First-principles data

At the Boltzmann equation in PET-MAD, on a structure that the potential relaxed and DFT didn't level, IrKS2 in P6_3/mmc, No. 194 (temperature: 300) shows a mean lattice thermal conductivity at 300 K by the Boltzmann equation in a learned potential of 15.92 W/(m K), a lattice thermal conductivity in its best direction at 300 K by the Boltzmann equation in a learned potential of 22.23 W/(m K), a lattice thermal conductivity in its worst direction at 300 K by the Boltzmann equation in a learned potential of 3.29 W/(m K), a ratio of the best direction's lattice thermal conductivity to the worst's at 300 K by the Boltzmann equation in a learned potential of 6.75, a mean lattice thermal conductivity with one isotope of each element at 300 K by the Boltzmann equation in a learned potential of 16.19 W/(m K) and a mean width of the phonons, as a share of their frequency, at 300 K by the Boltzmann equation in a learned potential of 0.9 %. At the PBEsol+DMFT at 600 K level, colquiriite-type CaCrF6Li shows a magnetic ions' share of the states at the poorer edge of the gap by DMFT, taken as 0 if there is no gap or a wide band sets it of 86 % and a mean lasting moment of the Cr atoms by DMFT of 2.9 μB. Experimentally, ClNa (rock-salt, Fm-3m) at ambient pressure has a band gap of 8.5 eV (approximate). According to DFT (PBEsol), ClNa (external pressure of 2 GPa) has a computed smallest direct gap of 5.277 eV. At the LDA (VWN) level, the (110) surface of HfNbCN in P4/mmm (11.2 Å film) shows a computed band gap of 0.0 eV. According to PET-OMAD-S (machine-learned potential), LiMgPdCd in F-43m has a formation energy of -0.5 eV per atom. According to LDA (VWN), a sheet of InTe (two layers, parallel, Te over Te) (remark: doubtful: it includes the strain energy of another functional's geometry) has a binding energy of the two layers of 0.072 J/m². At the r²SCAN+rVV10 level, AlBeF5 in Cc, No. 9 shows a volume of 10 Å³ per atom. According to DFT (PBEsol), BeOs3Y2 in R-3m, No. 166 has a density of 12.58 g/cm³ and a states at Fermi level of 0.70 per eV per atom. At the SevenNet-0+D3(BJ) (machine-learned potential) level, a two-dimensional crystal of α-GaGeTe (1 layer thick) shows a cleavage energy of 0.3 J/m². According to r2SCAN meta-GGA, Ga5LuNi in P4/mmm, No. 123 has a share of sunlight that a flat surface absorbs of 35 %, a plasmonic quality −ε1/ε2 at 633 nm of 0.00, a reflectance at 633 nm of 58 %, a transmittance of daylight through a film 10 nm thick of 15 %, a contrast of the reflectance between polarisations at 633 nm of 6 points and a mean ε2 of the transitions between bands from 800 to 2500 nm of 29.2. According to r²SCAN+U, O5RuV in Imma, No. 74 has a density of 3.91 g/cm³ and an energy above competing phases of 57 meV/atom. At the DFT (PBEsol) level, Cu2GaSr in R-3m, No. 166 shows a resistivity at 300 K of 14 μΩ cm. At the r²SCAN+rVV10 level, Cl6Gd3N in P-1, No. 2 (remark: the magnetic order is undecided) shows a largest atomic moment of 6.86 μB, a magnetisation of 0.00 T and a lead of parallel spins over the best other order of -3 meV per magnetic atom. At the PET-MAD-S 1.6+D3(BJ) (machine-learned potential) level, GeMgN2 in R-3m, No. 166 shows a shear modulus (Hill average) of 163.8 GPa, a Young's modulus (Hill average) of 392.2 GPa, an elastic constant C11 of 489.2 GPa, an elastic constant C12 of 145.1 GPa, an elastic constant C13 of 46.90 GPa and an elastic constant C33 of 494.0 GPa. At the r²SCAN+rVV10 level, Be2Ga2S5 in P-4, No. 81 shows a density of 3.24 g/cm³, an energy above competing phases of 43 meV/atom and a cohesive energy of 4.22 eV/atom. At the DFT (PBEsol) level, Zn3S2Se in I-4m2 shows a lowest optical phonon at the zone centre (negative if imaginary) of 66.63 cm⁻¹, a mean lattice thermal conductivity at 300 K of 17.33 W/(m K), a lattice thermal conductivity across the c axis at 300 K of 18.96 W/(m K) and a mean lattice thermal conductivity at 300 K with a single isotope of each element of 18.26 W/(m K). According to DFT (PBEsol), AlGaP2 in P-4m2, No. 115 (biaxial ε_∥ = -1%, (001) plane) has a bulk modulus of 90 GPa. At the r²SCAN+rVV10 level, KNaRb2S4 in P-6m2, No. 187 shows a density of 2.46 g/cm³ and a cohesive energy of 3.06 eV/atom. As measured, YVO3 (Pnma) has a volume of 11.14 Å³/atom (diffraction). At the r²SCAN+rVV10 level, YVO3 in Pnma shows a volume of 11 Å³ per atom. Experimentally, MgF2 (rutile, P42/mnm) at ambient pressure has a highest zone-centre phonon of 511.2 cm⁻¹ (single crystal, 300 K, Raman spectroscopy). At the DFT (PBEsol) level, rutile MgF2 in P42/mnm (at 2 GPa) (remark: without LO-TO splitting) shows a highest zone-center phonon frequency of 515 cm⁻¹. According to r2SCAN meta-GGA, CF2Gd2 in P-3m1, No. 164 has a density of 7.84 g/cm³, an energy above competing phases of -71 meV/atom and a cohesive energy of 6.07 eV/atom. At the r²SCAN+rVV10 level, Al7Na3P8 in P3m1, No. 156 shows a formation energy of -0.6 eV per atom. According to a fit to the RPA's screening (on r²SCAN's bands), Na2SrSe2 in P-3m1 has an inverse range of the screening of 1.14 Å⁻¹. In experiments on FLuS (R-3m), the volume is 18.72 Å³/atom (diffraction). At the DFT (PBE) level, FLuS in P2_13, No. 198 shows a volume of 18 Å³ per atom. According to r2SCAN meta-GGA, Mn3Ni2Al in Cmmm has a largest atomic moment of 3.76 μB, a magnetisation of 1.93 T, a size of the spin polarisation at Fermi level of 7 % and a lead of parallel spins over the best other order of 39 meV per magnetic atom. In experiments on unstrained BP (F-43m), the volume is 11.77 Å³/atom (diffraction). According to GFN1-xTB (tight binding), zinc-blende BP in F-43m (-1.2% uniaxial strain along [111]) has a volume of 12 Å³ per atom. At the DFT (PBE) level, layered LiO2Rh shows a computed band gap of 1.3 eV. In the lab, unstrained Li3Sb (Fm-3m) shows a volume of 17.75 Å³/atom (diffraction). According to DFT-LDA, β-Li3Sb (biaxial ε_∥ = -1.6%, (001) plane) has a volume of 16 Å³ per atom. In the lab, SeTh (NaCl type, Fm-3m) shows a density of 10.2 g/cm³ (X-ray density, X-ray diffraction). According to r²SCAN+rVV10, B2 SeTh has a density of 10.64 g/cm³, an energy above competing phases of 148 meV/atom, a cohesive energy of 6.12 eV/atom and a states at Fermi level of 0.40 per eV per atom. At the r²SCAN with independent particles and HSE06's gap level, AlKO4Ti in P-3, No. 147 (gap: HSE06, wavelength: 589, thickness: 500) shows a spread of the onset of absorption between polarisations of 0.04 eV, an absorption coefficient at 589 nm of 0.00 per μm, an electronic permittivity by independent particles of 2.86 and a Abbe number of 42.5. At the r²SCAN+rVV10 level, InSbSi2Te6 in R3, No. 146 shows a net magnetic moment of 0.0 μB per atom. In experiments on Li (Im-3m), the plasma energy is 6.4 eV (by fitting optical data). According to DFT-LDA, face-centered cubic Li has a density of states within about 0.2 eV of the Fermi level of 0.505 states/eV per atom, a mean Fermi velocity of 7.810 10⁵ m/s, a Drude plasma energy (mean over directions) of 6.582 eV and a resistivity times mean free path, ρλ (mean over directions) of 9.416 10⁻¹⁶ Ω m².